Researchers measured CrN (Fm-3m, 8 atoms per cell, X-ray diffraction) and found that its conventional cell volume is 70.96 Å³, or 8.87 Å³ per atom.

When Ba2MnS3 (Pnma, Z = 4, 25 K, diffraction) is measured, the conventional cell volume is 656.5 Å³, or 27.35 Å³ per atom.

When BAs (zincblende, F-43m, 8 atoms per cell) is measured, the conventional cell volume is 108.7 Å³, or 13.58 Å³ per atom.

Researchers measured FeCu2SnS4 (I-42m, Z = 2, diffraction) and found that its conventional cell volume is 319.7 Å³, or 19.98 Å³ per atom.

Researchers measured VN (fcc, Fm-3m, Z = 4) and found that its conventional cell volume is 70.39 Å³, or 8.80 Å³ per atom.

When NdNi2Ge2 (CeAl2Ga2 type, I4/mmm, 10 atoms per cell) is measured, the conventional cell volume is 166.7 Å³, or 16.67 Å³ per atom.

Researchers measured ZnS (wurtzite, P63mc, 4 atoms per cell) and found that its conventional cell volume is 78.82 Å³, or 19.71 Å³ per atom.

When LaCoSi (P4/nmm, Z = 2, polycrystal, X-ray diffraction) is measured, the conventional cell volume is 118.4 Å³, or 19.73 Å³ per atom.